Simulation summary

Crystal & Symmetry & Case & Functional & ΔG_pbx (pH 7, 1.23 V) [eV/atom] & Fraction of non-O, non-H atoms dissolved or released as gas at pH 7 and 1.23 V [%] & Pilling–Bedworth ratio for the O-containing solids formed at pH 7 and 1.23 V & Minimum electrode potential for stability in water at pH 7 [V] & Maximum stable potential E_max in water (pH 7) [V] \\
\hline
Pt₂SnSb & Pmmn, orthorhombic & pH: 7, window: potential & a Pourbaix diagram (r2SCAN, with tabulated energies of ions and oxides) & 2.45 & 25 & 1.2 & -0.74 & 0.15 \\